ordered Mg$_{0.5}$Hg$_{0.5}$S (space group R3m), under 2 GPa pressure; DFT-PBEsol; V/N 23 Å^3/atom
SrMgZnN$_{2}$ (space group I4mm); SCAN+rVV10; V/N 16 Å^3/atom
Rb$_{3}$LaNp$_{2}$O$_{9}$ (space group P$\bar{3}$m1); r2SCAN+U; V/N 17 Å^3/atom
Mn$_{2}$Pd$_{8}$Zn (space group C2/m); DFT-r2SCAN; V/N 15 Å^3/atom
ordered Hg$_{0.8}$Cd$_{0.2}$S (space group R3m); DFT-PBEsol; V/N 25 Å^3/atom
SrMgCu$_{2}$ (space group R3m); SevenNet-l3i5 (machine-learned potential); V/N 23 Å^3/atom
Li$_{7}$O$_{2}$Cl$_{3}$ (space group I4/mmm); DFT-r2SCAN; V/N 12 Å^3/atom
Lu$_{3}$O$_{8}$ (space group P$\bar{6}$2m); LDA+U; V/N 13 Å^3/atom
Ni5GaP (space group P4/mmm), +2% biaxial strain in the (100) plane; HSE03; V/N 11 Å^3/atom
GeCu$_{2}$O$_{4}$ (space group C2/c), (110) biaxial strain, ε = -1%; MACE-MPA-0 (machine-learned potential) (remark: doubtful: it relaxed to a cell whose proportions differ from the given one's by over 8%); V/N 12 Å^3/atom
BaCaO4 (space group Cmme), 2 + 2 superlattice; OFR2; V/N 14 Å^3/atom
Mo$_{5}$TeO$_{16}$ (space group Pma2); DFT-r2SCAN; V/N 14 Å^3/atom; vs experiment: Mo5TeO16 (P21/c): volume = 13.43 Å³/atom (diffraction)
NbVW (space group Imma); PET-MAD-S 1.6 (machine-learned potential); V/N 16 Å^3/atom
Zr3TiIn2C2 (space group P3m1); r2SCAN+SOC; V/N 18 Å^3/atom
B14Se5 (space group Cmcm); r2SCAN+rVV10; V/N 13 Å^3/atom
Ba$_{3}$In$_{2}$WO$_{9}$ (space group P$\bar{3}$m1); DFT-r2SCAN; V/N 14 Å^3/atom
CaLa$_{2}$Zn$_{2}$ (space group P4/mbm); DFT-r2SCAN; V/N 29 Å^3/atom
RbNp$_{2}$S$_{6}$ (space group Immm); r2SCAN+rVV10; V/N 25 Å^3/atom
Pd$_{5}$SnTe$_{2}$ (space group I4/mmm); DFT-r2SCAN; V/N 20 Å^3/atom
Al$_{7}$P$_{2}$As$_{3}$Sb$_{2}$ (space group R3m), (10$\bar{1}$0) biaxial strain, ε = +1.5%; DFT-HSE06; V/N 24 Å^3/atom
Ti2Te3 (space group C2/m); DFT-r2SCAN; V/N 26 Å^3/atom
Ti$_{4}$InC$_{2}$S (space group P$\bar{6}$m2); DFT-r2SCAN; V/N 14 Å^3/atom
BaBiSnF$_{7}$ (space group P$\bar{1}$); DFT-r2SCAN; V/N 16 Å^3/atom
ordered AlP$_{0.8}$As$_{0.2}$ (space group I$\bar{4}$), under 1.5 GPa pressure; PET-OMat-S (machine-learned potential); V/N 21 Å^3/atom